First-principles data

Within r2SCAN meta-GGA, Ba$_5$CAs$_2$ (#88) is found to have a volumetric mass density of 3.76 g/cm³, a decomposition energy (negative if stable) of 69 meV per atom, a cohesive energy of 3.75 eV atom⁻¹ and a density of states at the Fermi energy of 0.28 per eV per atom.
Within r²SCAN+rVV10, CsPuSiS$_4$ (#2) is found to have an EFG V$_{zz}$ (Cs) of 6.45 ×10²¹ V/m², an EFG asymmetry (Cs) of 0.18, a size of the Cs NMR quadrupolar coupling C$_Q$ of 0.535 MHz, a highest-frequency Cs NQR line of 0.114 MHz, an EFG V$_{zz}$ (Si) of -1.18 ×10²¹ V/m² and an EFG asymmetry (Si) of 0.35.
V$_3$SiC (#63) was studied in r2SCAN meta-GGA, where its real part of the dielectric constant at a wavelength of 633 nm equals -1.8 and its ε$_2$ at 633 nm equals 22.
Within SevenNet-l3i5 (machine-learned potential), AgCuAl2S4 (I-42m) (+0.5% biaxial strain in the (001) plane) is found to have a strain energy of 0.247 meV per atom and a mean in-plane stress σ$_∥$ (positive = tensile) of 0.391 GPa.
ordered Mg$_{0.8}$Hg$_{0.2}$S$_{0.2}$Se$_{0.8}$ (#160) was studied in HSE06 hybrid DFT, where its min. optical phonon freq. at Γ (imag. as negative) equals 25.05 cm⁻¹.
Within r²SCAN+rVV10, Tl$_2$PuTeSe$_4$ (#10) is found to have a μ$_{0M}$ of 0.20 T and a spin polarization P at the Fermi energy of 48 %.
Within r2SCAN meta-GGA, the (310) A-site-ordered perovskite LaCu$_3$Ru$_4$O$_{12}$ surface is found to have a surface energy per unit area of 1.5 J/m^2.
SrMnPoO$_6$ (#149) was studied in r²SCAN shifted to the HSE06 gap, where its direct absorption onset at α = 1 μm⁻¹ equals 3.27 eV, its computed absorption onset relative to the band gap equals 0.17 eV, its direct absorption onset at α = 10 μm⁻¹ equals 3.73 eV, its coefficient of direct absorption for 589 nm light equals 0.00 per μm and its limiting efficiency of a 0.5-micrometre-thick solar cell based on the direct absorption spectrum equals 2.4 %.
Within r2SCAN meta-GGA, CsCl-type TmZn is found to have an elastic constant C$_{11}$ of 107 GPa, an elastic constant C$_{12}$ of 54.6 GPa and an elastic constant C$_{44}$ of 56.3 GPa. In the lab, TmZn (Pm-3m) shows a C11 of 103.03 GPa (300 K), a C12 of 55.23 GPa (300 K) and a C44 of 52.2 GPa (300 K).
InAlSn$_3$N$_4$ (#156) was studied in r²SCAN+rVV10, where its atomic volume equals 20 Å^3/atom.
Ir$_2$CuZn (#12) was studied in r2SCAN meta-GGA, where its min. optical phonon freq. at Γ (imag. as negative) equals 102.8 cm⁻¹.
Within r2SCAN meta-GGA, V$_2$WPd (#65) is found to have a DOS at E$_F$ with SOC of 0.84 per eV per atom.
La$_2$Rh$_2$Ag (#10) ((001) plane strained biaxially by +1.2%) was studied in DFT (PBEsol) (remark: doubtful: it relaxed to a cell whose proportions differ from the given one's by over 8%), where its min. optical phonon freq. at Γ (imag. as negative) equals 45.36 cm⁻¹.
Within DFT (PBEsol), V$_3$W$_5$ (#229) (in the unit cell of Nb$_3$W$_5$) is found to have a density of states within about 0.2 eV of the Fermi energy of 0.673 states/eV per atom.
Within r2SCAN meta-GGA, La$_2$OS$_2$ (#14) is found to have a bulk modulus B$_0$ of 81 GPa.
Within r2SCAN meta-GGA, monoclinic Cu$_2$SiS$_3$ is found to have a n for E ∥ (θ = 77° from z, φ = 0° from x) of 2.772, an index of refraction for b-polarized light of 2.806 and a n for E ∥ (θ = 13° from z, φ = 180° from x) of 2.852.